Calculated properties

According to r2SCAN meta-GGA, Fe14GaSi in P4/mmm has a magnetic moment per atom of 2.31 Bohr magnetons per atom. At the r2SCAN meta-GGA level, CsHf2TaS6 in P63/mcm shows a V/N of 28.8 Å3/atom. According to r2SCAN meta-GGA, Au2CuSiTe4 in I-4 has a D(E) averaged from about 0.2 eV below to about 0.2 eV above E_F of 0.532 states/eV per atom. According to r2SCAN+rVV10, Sr3AlP3 (strontium aluminum phosphide) in Cmce, orthorhombic (at 600 K) has a cubic anharmonic force as a percentage of the harmonic force at classical thermal displacements of 26, a percentage share of four-phonon interactions in the scattering of heat-conducting phonons of 10 and a 100 × κ_C/(κ_P + κ_C) of 20. At the r2SCAN with HSE06 band edges level, an Al substitutional on Mg (Al_Mg) in Bi6MgO16S2 in C2, monoclinic (in the growth that favours it most) shows an E_f(q = +1, E_F = E_VBM) of -2.12 eV, an E_f(q = 0, E_F = E_VBM) of 1.67 eV and an E_f(q = -1, E_F = E_VBM) of 5.59 eV. At the r2SCAN meta-GGA level, Ce3CuSnS7 (cerium copper tin sulfide) in P63, hexagonal shows a spacing between the uppermost valence band and the next one of like spin of 0.00 eV and an energy separation between the spin-up and spin-down valence-band maxima of 0.95 eV. At the r2SCAN meta-GGA level, AgCuCdSiS4 in I-4 shows a nearest-neighbour bond length d(Si–S) of 2.14 Å, a nearest-neighbour bond length d(Cu–S) of 2.30 Å, a nearest-neighbour bond length d(Ag–S) of 2.53 Å and a nearest-neighbour bond length d(Cd–S) of 2.57 Å. According to r2SCAN meta-GGA, the (0001) face of Zr4GaC3 (zirconium gallium carbide) in P63/mmc, hexagonal (terminated by Zr over C) has a work function Φ of 4.57 eV. According to r2SCAN meta-GGA, HP3-silicon disulfide has a lattice constant a of 5.543 Å, a lattice parameter c of 8.696 Å, a density of 2.292 g cm⁻³, a mean nearest-neighbour distance of 2.136 Å, a minimum first-shell distance around Si of 2.136 Å and a longest Si bond length in the first coordination shell of 2.136 Å. In the lab, it shows a = 5.42, c = 8.718 Å (diffraction). In the lab, SiS2 (Ibam) shows a density of 2020 kg/m³ (298 K). At the r2SCAN meta-GGA level, Pd7P3 (palladium phosphide) in R-3, rhombohedral shows a stiffness coefficient c15 of -1.2 GPa. At the r2SCAN meta-GGA level, Nb5Ga2Sn intermetallic in Fmmm, orthorhombic shows a mean Bader atomic volume of niobium of 16.8 Å3, a mean Bader atomic volume of gallium of 17.2 Å3 and a mean Bader atomic volume of tin of 22.6 Å3. According to HSE06 hybrid DFT, C6H6N10O10 in P21/c, monoclinic has a theoretical band gap E_g of 2.88 eV. According to r2SCAN+rVV10 and r2SCAN, CuAlGeTe4 in I-4 has a band center of the strongest IR absorption of 317 cm⁻¹, a highest infrared intensity among the vibrational modes of 442 km/mol, a total IR intensity of 1131 km/mol and a wavenumber of the highest-lying longitudinal polar phonon of 325 cm⁻¹. At the HSE06 with spin-orbit coupling where it matters, at 300 K level, CdSn2I6 (cadmium tin iodide) in C2/m, monoclinic shows a m*_DOS,h (HSE06) of 2.33 m₀. At the r2SCAN meta-GGA level, the (112) face of LaNiRhGa2 intermetallic in P4/nmm, tetragonal (remark: on (112), C next to La and Rh, H to Rh) shows an E_a(CH4* dissociation, r2SCAN) of 1.01 eV, a r2SCAN activation energy for CH4 dissociation from the gas phase of 0.78 eV and a transition-state energy E_TS for dissociative adsorption of CH4 (r²SCAN) of 0.78 eV. According to r2SCAN+rVV10, Mg3ZnSe4 in Pmn21 (temperature: 300) has a phonon thermal conductivity κ_ph in the direction where it is highest, from the Boltzmann equation with r2SCAN at room temperature of 11.87 W m⁻¹ K⁻¹, a r2SCAN-BTE orientationally averaged lattice thermal conductivity at room temperature in the isotopically pure limit of 12.36 W m⁻¹ K⁻¹, a four-phonon contribution to the total scattering rate of heat-carrying phonons at room temperature (BTE, r2SCAN) of 15.7 %, a r2SCAN BTE mean free path Λ_50 at 50% thermal conductivity accumulation at room temperature of 112.1 nm, a κ_lat along the a axis at room temperature from the phonon Boltzmann equation in r2SCAN of 11.64 W m⁻¹ K⁻¹ and a κ_lat,b (300 K, BTE, r2SCAN) of 11.66 W m⁻¹ K⁻¹. At the r2SCAN+rVV10 level, C5H3BrO2 in Pna21, orthorhombic shows a main component V_zz of the EFG tensor at Br of 76.6 ×10²¹ V/m², a Br quadrupolar asymmetry parameter η_Q of 0.11, an absolute value of eQV_zz/h at the bromine nucleus of 572 MHz and a highest NQR transition frequency for Br of 286 MHz. At the r2SCAN+U level, CoAl3O6 (cobalt aluminum oxide) in R3, rhombohedral shows a m*_DOS (electrons) of 13 m₀, a conduction band effective density of states N_c at room temperature of 1.1e+21 cm^-3, an energy separation to the next conduction band of 0.06 eV, a hole effective mass m_p* of 4.8 m₀, a hole density-of-states effective mass of 14 m₀ and a N_V (300 K) of 1.3e+21 cm^-3. At the r2SCAN meta-GGA level, Ag5Au2Ga2 intermetallic in C2/m, monoclinic shows an interband contribution to ε_2 at 0.5 eV of 90, an interband contribution to ε_2 at 0.75 eV of 45, an interband contribution to ε_2 at 1 eV of 33, an interband contribution to ε_2 at 1.25 eV of 24, an interband contribution to ε_2 at 1.5 eV of 15 and an interband contribution to ε_2 at 2 eV of 9.9. According to r2SCAN+U, Mn2Cr3O12 (manganese chromium oxide) in P21/c, monoclinic has a spacing between the uppermost valence band and the next one of like spin of 0.00 eV. At the r2SCAN meta-GGA level, BaAuAl2Ge in I4mm shows a mean Bader atomic volume of barium of 25.4 Å3, a mean Bader atomic volume of gold of 34.7 Å3, a mean Bader atomic volume of aluminum of 11.1 Å3 and a mean Bader atomic volume of germanium of 30.2 Å3. According to r2SCAN meta-GGA, CeIrSi2 (cerium iridium silicide) in Cmcm, orthorhombic has a nearest-neighbour bond length d(Ir–Si) of 2.36 Å and a nearest-neighbour bond length d(Ce–Si) of 3.19 Å. At the r2SCAN meta-GGA level, ScZrCu2 in Cmcm shows a Sc 3d partial density of states at the Fermi level per eV per Sc atom of 0.66, a Zr 4d partial density of states at the Fermi level per eV per Zr atom of 1.05 and a Cu 3d partial density of states at the Fermi level per eV per Cu atom of 0.092. At the r2SCAN+rVV10 level, NiIr2Se5 (nickel iridium selenide) in Cmcm, orthorhombic shows a nearest-neighbour bond length d(Ni–Se) of 2.23 Å and a nearest-neighbour bond length d(Ir–Se) of 2.50 Å.